Calculated properties

| compound | symmetry | system | method | remark | result | lab value |
|---|---|---|---|---|---|---|
| intermetallic Zr3Rh2Zn | P4/mmm | - | DFT (r2SCAN) | - | λ at the reflectance dip 400 nm; dip reflectance 36 % | - |
| platinum diselenide/mercuric iodide vdW heterojunction | - | - | HSE06 with r2SCAN's spin-orbit shift | - | calculated E_g(HgI2) 2.56 eV; calculated E_g(PtSe2) 1.74 eV | - |
| Cu2Ga2TeS3 | C2 | electrons | r2SCAN + SOC | - | (PF/τ)_max (600 K, abs(S) ≥ 100 μV/K) 4.1 ×10¹⁰ W/(m K² s); (PF/τ)_max (900 K, abs(S) ≥ 100 μV/K) 9.0 ×10¹⁰ W/(m K² s) | - |
| NaLiHgSe2 | C2/m | - | r2SCAN + SOC | - | r2SCAN+SOC band gap 1.01 eV | - |
| ZnNiSnF6 (zinc nickel tin fluoride) | P312 | - | r2SCAN+U | - | Weiss temperature -3.2 K | - |
| SbP2O6 | Cmcm | - | DFT (r2SCAN) | - | plasma frequency 1.89 eV; r.m.s. Fermi speed 6.43 ×10⁵ m/s; product of resistivity and mean free path 101 ×10⁻¹⁶ Ω m²; min. plasma freq. 0.12 eV; largest principal plasma frequency 3.28 eV; figure of merit ρλ along the optimal transport axis 34.4 ×10⁻¹⁶ Ω m² | - |
| La2PtCuGe4 (lanthanum platinum copper germanide) | Amm2 | - | DFT (r2SCAN) | - | density of states at the Fermi level 0.31 per eV per atom | - |
| TiNb2O6 (titanium niobium oxide) | P4_2/mnm | - | DFT (r2SCAN) | - | mean atomic volume 11.3 Å³/atom | - |
| SrAl2SiO3N2 | P212121 | - | DFT (r2SCAN) | - | shear elastic modulus 69 GPa; Young's modulus 176 GPa | - |
| BaMgZnGa2 | C2 | - | vdW-DF-cx | doubtful: it includes the strain energy of another functional's geometry | formation enthalpy -0.39 eV atom⁻¹ | - |
| intermetallic Ti4Mo2Al3 | C2/m | - | DFT (r2SCAN) | - | plasma frequency 3.06 eV; r.m.s. Fermi speed 2.60 ×10⁵ m/s; product of resistivity and mean free path 15.1 ×10⁻¹⁶ Ω m²; min. plasma freq. 2.44 eV; largest principal plasma frequency 3.50 eV; figure of merit ρλ along the optimal transport axis 11.2 ×10⁻¹⁶ Ω m² | - |
| Nb3Rh | Pm-3n | -0.75% biaxial strain in the (001) plane | AM05 | - | mean atomic volume 16.6 Å³/atom | unstrained Nb3Rh (Pm-3n): volume 16.73 Å³/atom (diffraction) |
| intermetallic BaCaZn2In2 | P-3m1 | - | DFT (r2SCAN) | - | magnitude of the Ca quadrupole coupling constant 0.895 MHz; highest ν_NQR(Ca) 0.192 MHz; Zn-site V_zz 5.13 ×10²¹ V/m²; Zn quadrupolar asymmetry parameter η_Q 0.00; magnitude of the Zn quadrupole coupling constant 15.1 MHz; highest ν_NQR(Zn) 4.54 MHz | - |
| copper diselenide (010) (Pnnm) deposited on tungsten diselenide (0001) (P6_3/mmc) | - | - | r2SCAN+rVV10 | - | smallest cross-interface atomic separation 3.34 Å; interfacial dipole shift 0.167 eV | - |
| Li3V(HPO4)(PO4)(OH) | C2/m | - | r2SCAN+U | - | mean atomic volume 10.0 Å³/atom | - |
| crystalline NbZrC2 on amorphous ZrO2 | - | - | DFT (r2SCAN) | a learned potential made the glass | work function of the separated electrode 3.322 eV; rigid work of separation 1.945 J m-2 | - |
| CuZnSeS | R3m | - | DFT (r2SCAN) | - | magnitude of the Zn quadrupole coupling constant 2.55 MHz; highest ν_NQR(Zn) 0.766 MHz; Se-site V_zz 2.41 ×10²¹ V/m²; Se quadrupolar asymmetry parameter η_Q 0.00; S-site V_zz -0.53 ×10²¹ V/m²; S quadrupolar asymmetry parameter η_Q 0.00 | - |
| Pb(SH)Br | C2/m | - | r2SCAN+rVV10 | - | S-site V_zz 11.7 ×10²¹ V/m²; S quadrupolar asymmetry parameter η_Q 0.10; magnitude of the S quadrupole coupling constant 19.6 MHz; highest ν_NQR(S) 9.81 MHz; Br-site V_zz 11.0 ×10²¹ V/m²; Br quadrupolar asymmetry parameter η_Q 0.01 | - |
| Sc3Si5 (scandium silicide) | P1 | neutral silicon vacancy (VSi) (8-fold site), calculated in a cell of 32 atoms | SCAN+rVV10 | - | electronic density of states near the Fermi level (within about 0.4 eV) 0.349 states/eV per atom | - |
| Ti6CBr12 | P-1 | - | r2SCAN+U+rVV10 | - | hole mass m_h at 9° off the b-axis 13 m_0 | - |
| SnVO4 | Cmmm | - | r2SCAN+U and HSE06 | - | wavenumber of the most intense infrared band 342 cm⁻¹; intensity of the strongest IR band 2677 km/mol; sum of infrared (IR) band intensities 8829 km/mol; frequency of the highest polar LO mode 854 cm⁻¹ | - |
| V3Te4 | C2/m | - | DFT (r2SCAN) | - | mean atomic volume 24.5 Å³/atom | volume 22.29 Å³/atom (diffraction) |
| La2BC2 | C2/m | - | DFT (r2SCAN) | - | ε_2^inter(3 eV) 4.5; ε_2^inter(5 eV) 8.8 | - |
| 2H-MoTe2 | P63/mmc | O on Te's site, in the growth that favours it most | r2SCAN+rVV10 with HSE06 band edges | - | E_f(q = -1, E_F = E_VBM) 2.41 eV | - |
| intermetallic LaCu2Ga3 | P6/mmm | (10-10) plane strained biaxially by +0.8% | DFT (r2SCAN) | - | lowest q = 0 optical phonon frequency ν_opt (minus sign if imaginary) 86.73 cm⁻¹ | - |
| Mg2Al2Po5 | P-3m1 | - | r2SCAN+rVV10 | - | VB1–VB2 splitting 0.00 eV | - |
| intermetallic YMgGa3 | Cmcm | - | DFT (r2SCAN) | - | free-carrier plasma energy without interband screening 4.36 eV; unscreened plasma energy (minimum over polarisation directions) 3.16 eV; lowest plasmon energy 13.76 eV; percentage of solar radiation absorbed by an opaque slab 46 %; T_lum (film thickness 10 nm) 27 %; spectral width of the hyperbolic regime 0.00 eV | - |
| AgAuF3 (silver gold fluoride) | P2_1/c | - | r2SCAN shifted to the HSE06 gap | - | calculated optical absorption onset relative to E_g 0.19 eV; absorption threshold for vertical transitions at α = 10 μm⁻¹ 2.39 eV; absorption coefficient at 589 nm from direct transitions 0.00 per μm; theoretical maximum power conversion efficiency of a 0.5 μm thick solar cell from direct absorption 15.8 % | - |
| YRhPt2Ge2 (yttrium rhodium platinum germanide) | P-3m1 | - | DFT (r2SCAN) | - | spectral width of the hyperbolic regime 0.00 eV; mean interband ε″ (800–2500 nm) 27 | - |
| Ta3Fe4Ga | R-3m | - | DFT (r2SCAN) | - | average atomic basin volume of tantalum from Bader analysis 14.1 Å3; average atomic basin volume of iron from Bader analysis 13.4 Å3; average atomic basin volume of gallium from Bader analysis 13.7 Å3 | - |
| Na5Tb4Si4O16F | I-4 | - | DFT (r2SCAN) | - | low-frequency dielectric constant 11.4 | - |
| intermetallic Fe3GaTl2 | P4/mmm | - | DFT-PBEsol | without LO-TO splitting | highest Γ-point phonon frequency 252 cm⁻¹ | - |